DFT results

Compound, Symmetry, Case, Method, Remark, Result, lab value
monoclinic Mo2P4O15, "P2_1, no. 4", -, r2SCAN+U, -, net magnetization 0.0 μB per atom, -
4H-SiC covered by Y0.6Ti0.4O1.7, -, -, DFT-r2SCAN, a learned potential made the glass, density of the insulating layer 4.413 g/cm^3; electronic dielectric constant of the gate insulator 4.083, -
orthorhombic CH4N2O, "P2_12_12, no. 18", at a pressure of 2 GPa, rVV10, -, electron band mass 1.78 m₀, -
Y4Zr2Sn3N3, C2/c, -, DFT-r2SCAN, -, formation energy per atom -1.3 eV/atom, -
La4Ce3TbN8, R-3m, -, DFT-HSE06, 4f levels left out, calculated E_g 0.0 eV, -
orthorhombic MoPd2Si3, "Pmc2_1, no. 26", -, DFT-r2SCAN, -, L* (CIELAB colour) 73; a* 0.00; CIE b* 1; metric chroma C*_ab 1, -
orthorhombic SrNi5P2, "Immm, no. 71", -, DFT-r2SCAN, -, EFG tensor eigenvalue V_zz for Sr -1.01 ×10²¹ V/m²; EFG asymmetry (Sr) 0.32; Sr quadrupolar coupling constant C_Q (absolute value) 7.47 MHz; frequency of the uppermost Sr NQR line 1.23 MHz; EFG tensor eigenvalue V_zz for P 2.35 ×10²¹ V/m²; EFG asymmetry (P) 0.93, -
Ba2ZnV2O8, P21/c, -, rVV10, -, volume 15 Å3/atom, volume = 15.12 Å³/atom (diffraction)
rhombohedral Na6CoBr6Cl2, "R-3m, no. 166", -, r2SCAN+U+rVV10, -, ΔE to next VB (same spin) 0.08 eV, -
Cu3(PO4)2, P-3m1, -, DFT-r2SCAN, -, E_hull 128 meV atom⁻¹; cohesive energy of the solid 4.71 eV/atom; volumetric mass density 3.60 g/cm^3, -
rhombohedral AlB4N5, "R3m, no. 160", "biaxial ε_∥ = +0.5%, (0001) plane", DFT-PBEsol, -, "lowest optical phonon frequency at Γ (imaginary shown as negative) 174.0 1/cm; directionally averaged lattice thermal conductivity κ_L at 300 K 189.7 W/m·K; phonon thermal conductivity κ_ph in the plane normal to c at 300 K 248.1 W/m·K; isotopically pure lattice thermal conductivity κ_pure at 300 K, averaged over x, y and z 228.6 W/m·K", -
cubic ZrNbCr4, "F-43m, no. 216", -, DFT-r2SCAN, -, imaginary part of the dielectric constant due to interband transitions at 3 eV 24; imaginary part of the dielectric constant due to interband transitions at 5 eV 12, -